Q: What does B3PW91 give for cubic BaZrO3 in Pm-3m?
A: The calculated band gap is 4.89 eV.
Experimentally, it has a band gap of 5.0 eV (perovskite, powder, optical spectroscopy).

Q: What does r²SCAN+rVV10 give for rhombohedral RbLi2TlBr6 in #146?
A: The mean Bader atomic volume of rubidium is 28.2 Å3, the mean Bader atomic volume of lithium is 4.1 Å3, the mean Bader atomic volume of thallium is 20.4 Å3 and the mean Bader atomic volume of bromine is 38.8 Å3.

Q: What does r²SCAN+U give for rhombohedral MgTiV(PO4)3 in #161?
A: The bulk modulus K is 138 GPa.

Q: What does r²SCAN give for Ho2Fe17C3 in R-3m (remark: 4f moments left out)?
A: The logarithmic derivative of the magnetic moment with respect to volume is 0.71 and the K is 155 GPa.